Computed values

Within PET-OMat-S (machine-learned potential), Zn₆S₅Te in No. 8 (-1% [010] uniaxial strain) is found to have a cell volume per atom of 21.6 Å3/atom.
Within r²SCAN, intermetallic LaMoGa in No. 59 is found to have a cell volume per atom of 23.9 Å3/atom.
As₂SO₂ in No. 5 (under biaxial strain of +1.5% in the (001) plane) was studied in HSE06+D3, where its cell volume per atom equals 20.8 Å3/atom.
Within r2SCAN+U, the mercury nickel oxide HgNiO₂ in No. 166 is found to have a cell volume per atom of 12.9 Å3/atom.
SrGeSe₂ in No. 26 was studied in r2SCANh, where its cell volume per atom equals 26.3 Å3/atom.
the strontium ruthenium sulfide SrRu₂S₅ in No. 29 was studied in r²SCAN, where its cell volume per atom equals 18.1 Å3/atom.
intermetallic Mn₂Ga₃ in No. 123 was studied in r²SCAN, where its cell volume per atom equals 15.1 Å3/atom.
Pd2NiAu in R-3m was studied in MACE-MPA-0 (machine-learned potential), where its cell volume per atom equals 15.2 Å3/atom.
Within r²SCAN, the iridium zinc germanide Ir₆Zn₅Ge in No. 65 is found to have a cell volume per atom of 13.6 Å3/atom.
In experiments on SnS (Pnma), the volume is 24.54 Å³/atom (diffraction). Within PBEsol, α-stannous sulfide (remark: doubtful: it relaxed to a cell whose proportions differ from the given one's by over 8%) is found to have a cell volume per atom of 23.3 Å3/atom.
intermetallic Mg₂Y₂HgAu₃ in No. 107 was studied in vdW-DF, where its cell volume per atom equals 21.6 Å3/atom.
the sodium gallium sulfide NaGaS₂ in No. 140 was studied in HISS, where its cell volume per atom equals 21.7 Å3/atom.
BaNiIr2 in R3m was studied in r²SCAN, where its cell volume per atom equals 22.6 Å3/atom.
Within r²SCAN, MgAuZn in P4/nmm is found to have a cell volume per atom of 17.7 Å3/atom.
Within r²SCAN, PrCu2Ge2 in I4/mmm is found to have a cell volume per atom of 17.7 Å3/atom.
Ti2IrCo5 in Amm2 was studied in PBEsol, where its cell volume per atom equals 11.6 Å3/atom.
intermetallic ZrNb₅Mo₆ in No. 71 was studied in r²SCAN, where its cell volume per atom equals 16.9 Å3/atom.
Sr2FeTiO6 in P4/mmm was studied in r2SCAN+U, where its cell volume per atom equals 11.7 Å3/atom.
Within r2SCAN+rVV10, the cesium sodium copper arsenide CsNaCuAs in No. 11 is found to have a cell volume per atom of 29.2 Å3/atom.
ZnGePAs in R3m was studied in PET-OMAD-S (machine-learned potential), where its cell volume per atom equals 21.1 Å3/atom.
Within PBEsol, the tantalum niobium carbide Ta₄NbC₅ in No. 87 is found to have a cell volume per atom of 11.0 Å3/atom.
intermetallic MnAu₃Al in No. 11 was studied in r²SCAN, where its cell volume per atom equals 16.4 Å3/atom.
the potassium iridium sulfide KIrS₂ in No. 166 was studied in r²SCAN, where its cell volume per atom equals 20.0 Å3/atom.
NbCoMo4 in Cmm2 was studied in HSE06, where its cell volume per atom equals 14.8 Å3/atom.
Within r²SCAN, Pd₈Ge₂Sb in No. 12 is found to have a cell volume per atom of 15.7 Å3/atom.
Hf₃CAs in No. 63 was studied in r²SCAN, where its cell volume per atom equals 16.5 Å3/atom.
intermetallic CaPdPt in No. 74 was studied in r²SCAN, where its cell volume per atom equals 18.7 Å3/atom.
NpBi in Fm-3m was studied in MACE-MPA-0 (machine-learned potential), where its cell volume per atom equals 32.7 Å3/atom.
Within PET-MAD-S 1.6 (machine-learned potential), Pb2SnS3 in Immm (+1% biaxial strain in the (010) plane) is found to have a cell volume per atom of 26.6 Å3/atom.
Within rMS-RPBEl, SnTi₃CGe₃ in No. 156 is found to have a cell volume per atom of 18.6 Å3/atom.
NaZnAsO₄·2H₂O in No. 2 was studied in r²SCAN, where its cell volume per atom equals 10.4 Å3/atom.
Within r2SCAN+D3(BJ), NbWSSe₃ in No. 156 (at 8 gigapascals) is found to have a cell volume per atom of 18.4 Å3/atom.